| formula | space group | case | measured | functional | volume [Å³ per atom] |
|---|---|---|---|---|---|
| Rb2NbSbO6 | P21/m | - | - | r²SCAN | 18.6 |
| TiNbAl4 | Amm2 | - | - | PW91 | 16.5 |
| LiC | Immm | (001) plane strained biaxially by +0.8% | unstrained LiC (Immm): volume = 11.99 Å³/atom (diffraction) | DFT-LDA | 11.1 |
| NaTaN2 | R-3m | - | - | GGA-PBEsol | 11.8 |
| SrAg2Si2 | I4/mmm | - | volume = 20.11 Å³/atom (diffraction) | PET-OMAD-S (machine-learned potential) | 19.5 |
| niccolite (NiAs) | - | - | volume = 14.07 Å³/atom (diffraction) | GGA-PBEsol | 13.9 |
| Cs2Po | Fm-3m | - | - | r²SCAN | 63.8 |
| rock-salt YAs | Fm-3m | -1.5% biaxial strain in the (001) plane | unstrained YAs (Fm-3m): volume = 24.21 Å³/atom (diffraction) | GGA-PBEsol | 23.1 |
| CaHfF6 | P3 | - | - | r²SCAN | 19.7 |
| CSi7 | P-4m2 | - | - | PET-OMAD-S (machine-learned potential) | 17.2 |
| PbSiO4 | I41md | - | - | PET-OMAD-S (machine-learned potential) | 11.0 |
| BiCu2O4 | I4_1/a | - | - | r²SCAN | 11.6 |
| Fe3BeSi3 | I4mm | - | - | r²SCAN | 9.8 |
| InAl2NAs2 | I-4m2 | -1% biaxial strain in the (001) plane | - | r²SCAN | 19.0 |
| Ca2Al3Si | R-3m | - | - | GGA-PBEsol | 19.8 |
| rhombohedral LaAlO3 | - | pressure: 4 GPa | LaAlO3 (R-3c) at ambient pressure: volume = 10.85 Å³/atom (diffraction) | GGA-PBEsol | 10.6 |
| SrY2Si3O10 | P4/mmm | - | SrY2Si3O10 (P-1): volume = 12.83 Å³/atom (diffraction) | r²SCAN | 10.5 |
| Li2ZnSiSe4 | P2_1/c | - | - | HSEsol | 23.0 |
| Sc2CF2 | R-3m | - | - | r²SCAN | 13.5 |
| CaCu2Te2 | P-3m1 | - | - | r²SCAN | 23.8 |
| ZrWGe2 | P-6m2 | - | - | PET-OMat-S (machine-learned potential) | 18.8 |
| FeB2O3F2 | Cmc2_1 | - | - | r2SCAN+U | 10.1 |
| K2TaSbO6 | Fm-3m | - | - | r²SCAN | 12.6 |
| ScF3 | Pm-3m | - | volume = 16.15 Å³/atom (300 K, diffraction) | AM05 | 16.5 |